First-principles data

PET-OMAD-S (machine-learned potential) run on CaPd5AlGa (Cmcm, No. 63) finished: incompressibility = 125 GPa
r2SCAN meta-GGA run on CaCuMg14O16 (Pmmm, No. 47), at 600 K finished: κL = 9.0 W/m-K, lattice thermal conductivity without isotope scattering = 9.0 W/m-K, lattice thermal conductivity κL for 100 nm grains = 5.4 W/m-K, lattice contribution to the thermal diffusivity = 2.2 mm²/s, constant-volume volumetric heat capacity ρc_v = 3.99 MJ/(m³ K), anharmonic phonon linewidth as a percentage of phonon frequency (weighted by heat capacity) = 3.3
r2SCAN meta-GGA run on HfSiSe (P4/nmm, No. 129), neutral Si vacancy, Si-rich finished: formation energy without structural relaxation = 2.38 eV
r2SCAN meta-GGA run on Sc11Rh4In9 (Cmmm, No. 65) finished: V/N = 21 Å^3/atom
HSE06 hybrid DFT run on Y3IrGe3 (C2/m, No. 12) finished: computed Eg = 0.0 eV
r2SCAN+rVV10 run on CrVTe4 (Pnma, No. 62) finished: V/N = 26 Å^3/atom
WC run on AlNbC2 (R-3m, No. 166), (11-20)-oriented surface, 6.2 Å film (remark: doubtful) finished: electronic density of states near the Fermi level (within about 0.2 eV) = 0.181 states/eV per atom
HSE06 + SOC run on MgS1−xSex (x = 0.4375)/MgS1−xSex (x = 0.75) heterostructure on a (001) InP substrate finished: conduction-band edge of MgS0.25Se0.75 above that of MgS0.5625Se0.4375 = -0.061 eV, valence-band edge of MgS0.5625Se0.4375 above that of MgS0.25Se0.75 = -0.130 eV, computed Eg(MgS0.5625Se0.4375) = 3.814 eV, computed Eg(MgS0.25Se0.75) = 3.623 eV
r2SCAN meta-GGA run on SmZrF7 (P21) (remark: without LO-TO splitting) finished: top zone-centre optical mode = 633 1/cm
vdW-DF-cx run on P (R-3m, No. 166) finished: computed Eg = 2.9 eV [measured: P (black phosphorus (orthorhombic), Cmce): band gap 0.33 eV (4.4 K, scanning tunneling spectroscopy)]
r2SCAN meta-GGA run on Cs2Co3NbS4 (C222, No. 21) (remark: the magnetic order is undecided) finished: highest magnetic moment on any atom = 1.83 μ_B, spontaneous magnetization = 0.00 T, absolute spin polarisation at the Fermi level = 0.00 %, energy of the lowest non-ferromagnetic order relative to the ferromagnetic state = -1 meV per magnetic atom
r2SCAN meta-GGA run on NaAgInF6 (P42nm) finished: electric field gradient Vzz at Na = -1.13 ×10²¹ V/m², asymmetry parameter η of the Na EFG tensor = 0.56, magnitude of CQ(Na) = 2.84 MHz, highest zero-field quadrupole resonance frequency of the Na nuclei = 1.49 MHz, electric field gradient Vzz at Ag = 27.9 ×10²¹ V/m², asymmetry parameter η of the Ag EFG tensor = 0.21